DFT results

PET-OMat, harmonic, on a structure that the potential relaxed and DFT didn't predicts that RbFe$_{2}$Te$_{3}$ (space group Cmcm) has a first phononic band gap edge ratio from a machine-learned interatomic potential (upper/lower, 1 when there is no gap) of 1.13, a ZPE (MLIP) of 20.7 meV atom⁻¹ and a harmonic lattice entropy at 298 K from ML force field phonons of 286.2 J/(mol K).

PET-OMAD-S (machine-learned potential) predicts that ordered KMgSb$_{0.75}$P$_{0.25}$ (space group I4mm) has a mean coefficient of linear thermal expansion at T = 300 K of 23.93 10⁻⁶/K, a heat-capacity-weighted average of the mode Grüneisen parameters at 300 K of 1.199, a constant-pressure heat capacity (Cp) at 300 K of 73.17 J/(mol K) and a 298.15 K entropy of 114.39 J/(mol K).

PBEsol with the coupling to phonons gives Ca2InN (space group Cmcm) a Sommerfeld coefficient of 5.09 mJ/(mol K²). In the lab, it shows a Sommerfeld coefficient of 4.24 mJ/(mol K²) (below 1.2 K, from the heat capacity, on a polycrystal).

PET-MAD, harmonic (on a structure that the potential relaxed and DFT didn't) gives LuBiS3 (space group R3c) a first phononic band gap edge ratio from a machine-learned interatomic potential (upper/lower, 1 when there is no gap) of 1, a ZPE (MLIP) of 29.3 meV atom⁻¹, a harmonic lattice entropy at 298 K from ML force field phonons of 186.5 J/(mol K) and a lattice specific heat C$_{v}$ at 298 K (harmonic phonons, ML potential) of 117.5 J/(mol K).

a learned potential, harmonic, on a structure that the potential relaxed and DFT didn't predicts that WTeO6 (space group R-3) (element: Te) has a first phononic band gap edge ratio from a machine-learned interatomic potential (upper/lower, 1 when there is no gap) of 1.17, a ZPE (MLIP) of 77.6 meV atom⁻¹, a harmonic lattice entropy at 298 K from ML force field phonons of 134.4 J/(mol K), a Te-projected average phonon frequency ⟨ω⟩ (ML potential) of 260 cm^-1 and a single-axis rms vibrational amplitude of tellurium at 298 K with a machine learning interatomic potential of 0.054 Å.

PBEsol predicts that KI (space group Fm-3m) (at 2 GPa) has a constant-pressure heat capacity (Cp) at 300 K of 50.36 J/(mol K) and a 298.15 K entropy of 97.88 J/(mol K). Measurements on KI (Fm-3m) at ambient pressure find a heat capacity of 52.9 J/(mol K) (298 K) and a standard entropy of 106.32 J/(mol K) (298.15 K).

PET-OMAD-S (machine-learned potential) predicts that rock-salt YSb (space group Fm-3m) has a mean coefficient of linear thermal expansion at T = 300 K of 9.811 10⁻⁶/K, a heat-capacity-weighted average of the mode Grüneisen parameters at 300 K of 1.393, a constant-pressure heat capacity (Cp) at 300 K of 48.92 J/(mol K) and a 298.15 K entropy of 79.74 J/(mol K).

PET-MAD, anharmonic (SCPH), at 300 K, on a structure that the potential relaxed and DFT didn't gives RbMgSb (space group P6$_{3}$/mmc) (temperature: 300) a volume at 300 K from SCPH with a machine-learned potential of 37.78 Å³/atom and a MLP-based SCPH phonon entropy S$_{ph}$ at 300 K of 131.1 J/(mol K).

PBEsol gives ZnTe (space group F-43m) a mean coefficient of linear thermal expansion at T = 300 K of 8.099 10⁻⁶/K, a heat-capacity-weighted average of the mode Grüneisen parameters at 300 K of 0.859, a constant-pressure heat capacity (Cp) at 300 K of 48.38 J/(mol K) and a 298.15 K entropy of 81.84 J/(mol K). Experiment gives ZnTe (F-43m) a linear thermal expansion coefficient of 8.19 10⁻⁶/K (cubic, 283 K), a Grüneisen parameter of 0.07 (zincblende, low-temperature limit, from thermal expansion), a heat capacity of 49.7 J/(mol K) (298 K, experimental value from handbooks) and a standard entropy of 77.8 J/(mol K) (zincblende, 298 K).

PBEsol gives Mg$_{2}$AgPdSb$_{2}$ (space group P$\bar{4}$m2) a mean coefficient of linear thermal expansion at T = 300 K of 14.20 10⁻⁶/K, a heat-capacity-weighted average of the mode Grüneisen parameters at 300 K of 1.765, a constant-pressure heat capacity (Cp) at 300 K of 147.30 J/(mol K) and a 298.15 K entropy of 220.98 J/(mol K).

PBE predicts that cubic BAs (space group F$\bar{4}$3m) (at 6 GPa) has a mean coefficient of linear thermal expansion at T = 300 K of 3.421 10⁻⁶/K, a heat-capacity-weighted average of the mode Grüneisen parameters at 300 K of 0.768, a constant-pressure heat capacity (Cp) at 300 K of 33.82 J/(mol K) and a 298.15 K entropy of 30.92 J/(mol K). Experiment gives BAs (F-43m) at ambient pressure a Grüneisen parameter of 0.82 (295 K, from measured expansion) and a standard entropy of 31.5 J/(mol K) (298 K). Experiment gives BAs (cubic, F-43m) at ambient pressure a linear thermal expansion coefficient of 4.2 10⁻⁶/K. Experiment gives BAs (zincblende, F-43m) at ambient pressure a heat capacity of 34 J/(mol K) (300 K).

PBEsol predicts that Be (space group P6$_{3}$/mmc) has a minimum optical phonon frequency ω$_{min}$ at the Γ point (imaginary modes negative) of 471.0 cm^-1, a mean coefficient of linear thermal expansion at T = 300 K of 10.07 10⁻⁶/K, a CTE perpendicular to c at 300 K of 11.39 10⁻⁶/K, an α$_{c}$ at 300 K of 7.437 10⁻⁶/K, a heat-capacity-weighted average of the mode Grüneisen parameters at 300 K of 1.137 and a constant-pressure heat capacity (Cp) at 300 K of 15.71 J/(mol K). Experimentally, it has a linear thermal expansion coefficient of 11.6 10⁻⁶/K (α, hexagonal), a linear thermal expansion coefficient of 12.4 10⁻⁶/K (in the basal plane, 300 K), a linear thermal expansion coefficient of 11 10⁻⁶/K (A3, single crystal, along c), a Grüneisen parameter of 1.16 and a heat capacity of 16.45 J/(mol K) (hexagonal, 298 K).

PET-OMAD-S (machine-learned potential) predicts that D022 VAl3 (space group I4/mmm) has a 298.15 K entropy of 85.16 J/(mol K).

PBEsol+DMFT at 600 K with a fixed double counting, paramagnetic predicts that pyrite-type NiSe$_{2}$ (space group Pa$\bar{3}$) (double counting: fixed, kelvin: 600) has a ratio of the DMFT effective mass to the band mass of 1.6, a Sommerfeld constant per formula unit calculated within DMFT of 9.3 mJ/(mol K²), a maximum persistent local magnetic moment along one axis in the paramagnetic state (DMFT) of 0.4 μB and a maximum root-mean-square z component of the instantaneous local moment in DMFT of 1.10 μB. Measurements on NiSe2 (Pa-3) find a Sommerfeld coefficient of 8.49 mJ/(mol K²) (by heat capacity).

r²SCAN+rVV10, harmonic, at constant volume predicts that La2CF (space group R-3m) has a lattice specific heat at 298 K in the harmonic approximation (r2SCAN) of 91.2 J/(mol K).

PBEsol predicts that calcite-type InBO$_{3}$ (space group R$\bar{3}$c) has a minimum optical phonon frequency ω$_{min}$ at the Γ point (imaginary modes negative) of 149.5 cm^-1, a mean coefficient of linear thermal expansion at T = 300 K of 4.777 10⁻⁶/K, a heat-capacity-weighted average of the mode Grüneisen parameters at 300 K of 0.889, a constant-pressure heat capacity (Cp) at 300 K of 81.05 J/(mol K) and a 298.15 K entropy of 78.70 J/(mol K).

LDA predicts that Mg$_{2}$AgRh (space group Fm$\bar{3}$m) has a mean coefficient of linear thermal expansion at T = 300 K of 14.49 10⁻⁶/K, a heat-capacity-weighted average of the mode Grüneisen parameters at 300 K of 1.904, a constant-pressure heat capacity (Cp) at 300 K of 95.40 J/(mol K) and a 298.15 K entropy of 127.68 J/(mol K).

PBEsol, harmonic, at constant volume gives ThTc$_{2}$Si$_{2}$ (space group I4/mmm) a PBEsol harmonic phonon heat capacity C$_{V}$ at 298 K of 111.5 J/(mol K).

PBEsol gives ordered LiAl$_{0.5}$Ga$_{0.5}$Te$_{2}$ (space group I$\bar{4}$) a mean high-frequency relative permittivity of 6.936, a mean coefficient of linear thermal expansion at T = 300 K of 8.983 10⁻⁶/K, a heat-capacity-weighted average of the mode Grüneisen parameters at 300 K of 0.616, a constant-pressure heat capacity (Cp) at 300 K of 92.40 J/(mol K), a 298.15 K entropy of 148.28 J/(mol K) and a zero-frequency electronic refractive index (directional average) of 2.634.

PBEsol gives LiI (space group Fm-3m) a mean high-frequency relative permittivity of 4.349, a mean coefficient of linear thermal expansion at T = 300 K of 45.88 10⁻⁶/K, a heat-capacity-weighted average of the mode Grüneisen parameters at 300 K of 2.026, a constant-pressure heat capacity (Cp) at 300 K of 51.80 J/(mol K), a 298.15 K entropy of 83.00 J/(mol K) and a zero-frequency electronic refractive index (directional average) of 2.085. Experiment gives LiI (Fm-3m) an electronic permittivity of 3.8, a linear thermal expansion coefficient of 59 10⁻⁶/K (NaCl structure, 298 K, dilatometer), a Grüneisen parameter of 2.19 (NaCl structure, from thermal data), a heat capacity of 51 J/(mol K) (298.15 K, evaluated compilation), a standard entropy of 86.78 J/(mol K) (298.15 K) and a refractive index of 1.96 (at 470 nm, Eu-activated).

PBEsol, quasi-harmonic to first order, at constant pressure, with the electrons' part, if any predicts that PuCr$_{2}$B$_{6}$ (space group Immm) has a C$_{p}$ at 300 K (PBEsol) of 146.7 J/(mol K).

r²SCAN, harmonic gives CsRb$_{2}$SiF$_{7}$ (space group P4/mbm) a r2SCAN vibrational entropy at 298 K of 336 J/(mol K), a softest cell-doubling zone-boundary phonon in r2SCAN (imaginary frequencies given as negative) of 26 cm^-1, a maximum Γ-point phonon frequency ω$_{max}$ (r²SCAN, no non-analytic term correction) of 759 cm^-1, a mode-averaged phonon frequency ω$_{avg}$ from the r2SCAN meta-GGA of 270 cm^-1, a phonon zero-point energy computed with the r2SCAN functional of 50.1 meV atom⁻¹ and a wavenumber of the largest imaginary mode at the r²SCAN level (written as negative, 0 if absent) of 0 cm^-1.

PBEsol, harmonic gives LiNi$_{3}$O$_{4}$ (space group I4/mmm) a ratio of upper to lower edge frequency of the lowest phonon band gap (PBEsol, 1 if no gap) of 1.07, an E$_{ZPE}$ from PBEsol phonons of 58.4 meV atom⁻¹, a PBEsol vibrational entropy S$_{vib}$ at 298 K of 152.0 J/(mol K) and a PBEsol harmonic phonon heat capacity C$_{V}$ at 298 K of 163.2 J/(mol K).

PBEsol, harmonic, at constant volume predicts that rock-salt LaTe (space group Fm-3m) has a PBEsol harmonic phonon heat capacity C$_{V}$ at 298 K of 48.8 J/(mol K).

a learned potential, harmonic, on a structure that the potential relaxed and DFT didn't predicts that BaSnSbH (space group R3m) (element: Ba) has a first phononic band gap edge ratio from a machine-learned interatomic potential (upper/lower, 1 when there is no gap) of 1.22, a ZPE (MLIP) of 46.5 meV atom⁻¹, a harmonic lattice entropy at 298 K from ML force field phonons of 142.4 J/(mol K), a Ba-projected average phonon frequency ⟨ω⟩ (ML potential) of 86 cm^-1 and a single-axis rms vibrational amplitude of barium at 298 K with a machine learning interatomic potential of 0.104 Å.

PET-MAD, harmonic (on a structure that the potential relaxed and DFT didn't) gives K$_{2}$Ba$_{3}$S$_{6}$ (space group Pmm2) a first phononic band gap edge ratio from a machine-learned interatomic potential (upper/lower, 1 when there is no gap) of 1.93, a ZPE (MLIP) of 27.8 meV atom⁻¹, a harmonic lattice entropy at 298 K from ML force field phonons of 414 J/(mol K) and a lattice specific heat C$_{v}$ at 298 K (harmonic phonons, ML potential) of 260 J/(mol K).

PBEsol predicts that ScAu2Al (space group Fm-3m) has a minimum optical phonon frequency ω$_{min}$ at the Γ point (imaginary modes negative) of 68.78 cm^-1, a mean coefficient of linear thermal expansion at T = 300 K of 15.10 10⁻⁶/K, a heat-capacity-weighted average of the mode Grüneisen parameters at 300 K of 2.568, a constant-pressure heat capacity (Cp) at 300 K of 99.68 J/(mol K) and a 298.15 K entropy of 173.88 J/(mol K).

PET-OMAD, quasi-harmonic to first order, at constant pressure (on a structure that the potential relaxed and DFT didn't) gives Nb6SnSb (space group Pm-3) a heat capacity at constant pressure at 300 K by a learned potential of 192.8 J/(mol K).

PET-OMAD-S (machine-learned potential) gives FeSi-type OsSi a minimum optical phonon frequency ω$_{min}$ at the Γ point (imaginary modes negative) of 105.8 cm^-1, a mean coefficient of linear thermal expansion at T = 300 K of 4.433 10⁻⁶/K, a heat-capacity-weighted average of the mode Grüneisen parameters at 300 K of 0.984, a constant-pressure heat capacity (Cp) at 300 K of 43.70 J/(mol K) and a 298.15 K entropy of 52.42 J/(mol K).

PBEsol predicts that Zn$_{4}$Te$_{3}$O (space group P$\bar{4}$3m) has a mean coefficient of linear thermal expansion at T = 300 K of 7.753 10⁻⁶/K, a heat-capacity-weighted average of the mode Grüneisen parameters at 300 K of 0.857, a constant-pressure heat capacity (Cp) at 300 K of 190.40 J/(mol K) and a 298.15 K entropy of 311.28 J/(mol K).

r²SCAN, quasi-harmonic to first order, at constant pressure predicts that antifluorite Be$_{2}$C has a heat capacity at constant pressure at 300 K (r2SCAN) of 39.0 J/(mol K). As measured, it has a heat capacity of 43.3 J/(mol K) (298 K).

PBEsol predicts that YNi$_{2}$Si$_{2}$ (space group I4/mmm) has a minimum optical phonon frequency ω$_{min}$ at the Γ point (imaginary modes negative) of 139.8 cm^-1, a mean coefficient of linear thermal expansion at T = 300 K of 9.644 10⁻⁶/K, a heat-capacity-weighted average of the mode Grüneisen parameters at 300 K of 1.669, a constant-pressure heat capacity (Cp) at 300 K of 114.40 J/(mol K) and a 298.15 K entropy of 133.00 J/(mol K).